Computed values

Formula & Symmetry & System & Functional & Remark & Result & lab value \\
\hline
ZnGe$_{0.875}$Si$_{0.125}$P$_2$ & I-42d & configurationally random alloy & HSE & - & calculated band gap with spin-orbit coupling 1.89 eV; calculated least direct gap 2.03 eV; calculated gap bowing 0.08 eV & - \\
TlZnRuCl6 & P312 & - & r²SCAN+rVV10 & - & field gradient Vzz (Ru) -17.8 ×10²¹ V/m²; field gradient's asymmetry (Ru) 0.49; quadrupole coupling size (Ru) 199 MHz; highest NQR line (Ru) 57.1 MHz; field gradient Vzz (Cl) -13.8 ×10²¹ V/m²; field gradient's asymmetry (Cl) 0.90 & - \\
tetragonal Ga$_2$Y$_2$Mg & P4/mbm & neutral Y on the Ga site (YGa), relative to the pure elements, supercell of 30 atoms & HSE & doubtful: it includes the strain energy of another functional's geometry & formation energy 2.50 eV & - \\
(100)-oriented tetragonal AlInSe$_2$ surface & I4/mcm & - & r²SCAN & perhaps lowered by a distortion & surface energy 0.18 J/m² & - \\
tetragonal AuBaO$_2$ & P4/mmm & - & r²SCAN & - & volume 17.0 Å³ per atom & - \\
orthorhombic CuGeO3 & Pmma & Bi substituting for Ge, 25% Bi & HSE06+D3(BJ) & not the ground state; doubtful & calculated widest gap near the Fermi level 0.590 eV & undoped CuGeO3 (Pmma): optical gap 3.5 eV (roughly, at an unstated temperature, from the absorption edge) \\
tetragonal Au$_2$BaTe$_2$ & I4/mmm & - & HSE & - & volume 28.6 Å³ per atom & - \\
orthorhombic In$_3$K & Cmcm & - & HSE & - & calculated band gap 0.00 eV & - \\
cubic RhMoTa$_2$ & Fm-3m & - & r²SCAN & - & superconducting gap 0.84 meV; gap spread 63 %; London penetration depth 49 nm; coherence length 66 nm; Sommerfeld coefficient with phonon enhancement 13 mJ/(K² mol of formula units); states of both spins at Fermi level 0.82 per eV per atom & - \\
triclinic CuK$_3$O$_3$ & P-1 & - & r²SCAN shifted to the HSE06 gap & - & refractive index at 589 nm (at 41° from a) 1.68; refractive index at 589 nm (nearly perpendicular to the ab plane) 2.05; refractive index at 589 nm (at 41° from b) 2.47 & - \\
monoclinic indium(III) sulfide & C2/m & - & r²SCAN+rVV10 & - & energy above hull 131 meV/atom; cohesive energy 3.55 eV/atom; density 4.27 g/cm³ & In2S3 (I41/amd): cohesive energy 3.45 eV per atom (heats of formation), density 4.63 g/cm³ \\
cubic Hg$_4$Ni & Im-3m & mobile electrons & r²SCAN+SOC & The undoped crystal's own electrons and holes change the coefficient by 10 μV/K or more up to 10²¹ per cm³ at 300 K, up to 10²¹ at 600 K and up to 10²¹ at 900 K, and the second set's often at heavier doping and lower temperature too. Those values, of which some even have their sign reversed, hang on the overlap, and on giving electrons and holes the same relaxation time & Seebeck coefficient at 600 K (doping 1e+18 per cm³) 4 μV/K; Seebeck coefficient at 600 K (doping 1e+19 per cm³) 4 μV/K; Seebeck coefficient at 600 K (doping 1e+20 per cm³) 4 μV/K; Seebeck coefficient at 600 K (doping 1e+21 per cm³) 7 μV/K & - \\
rhombohedral Pb$_5$S$_4$Te & R-3m & - & r²SCAN & - & lattice constant a 4.304 Å; lattice constant c 52.64 Å; density 7.621 g/cm³; mean distance to the nearest neighbour 3.020 Å & - \\
monoclinic Ga$_6$RhCa$_2$ & C2/m & - & r²SCAN & - & elastic constant (C11) 120 GPa; elastic constant (C12) 31.1 GPa; elastic constant (C13) 62.5 GPa; elastic constant (C22) 143 GPa; elastic constant (C23) 71.4 GPa; elastic constant (C33) 114 GPa & - \\
SnTe (100) [Fm-3m] grown on InSb (100) [F-43m], lattice match 2 & - & - & r²SCAN+rVV10 & - & work of separation 0.644 J/m²; shortest distance across 3.10 Å; interface dipole 0.0538 eV & - \\
monoclinic VLa$_2$N$_2$ & C2/m & - & r²SCAN & - & field gradient Vzz (V) -10.6 ×10²¹ V/m²; field gradient's asymmetry (V) 1; quadrupole coupling size (V) 13.3 MHz; highest NQR line (V) 2.55 MHz & - \\